{"compound": "IrNiCa2N2", "space_group": "P4_2/mnm", "method": "r²SCAN", "B0 [GPa]": 122}
{"compound": "PbSrO3", "space_group": "I4/mcm", "method": "r²SCAN", "atomic volume [Å³/atom]": 15, "experiment": "PbSrO3 (Pnma): volume = 14.54 Å³/atom (diffraction)"}
{"compound": "MnCuNa2F8", "space_group": "C2/m", "method": "r2SCAN+U", "stiffness matrix element C44 [GPa]": 43.1, "stiffness matrix element C55 [GPa]": 3.4, "stiffness matrix element C66 [GPa]": 4.5, "stiffness matrix element C15 [GPa]": 2.7, "stiffness matrix element C25 [GPa]": 0.5, "stiffness matrix element C35 [GPa]": 4.5}
{"compound": "AgPd3Sr2", "space_group": "P6_3/mmc", "method": "r²SCAN", "4d-projected local density of states at the Fermi level per eV per strontium atom": 0.33, "4d-projected local density of states at the Fermi level per eV per palladium atom": 0.19, "4d-projected local density of states at the Fermi level per eV per silver atom": 0.052}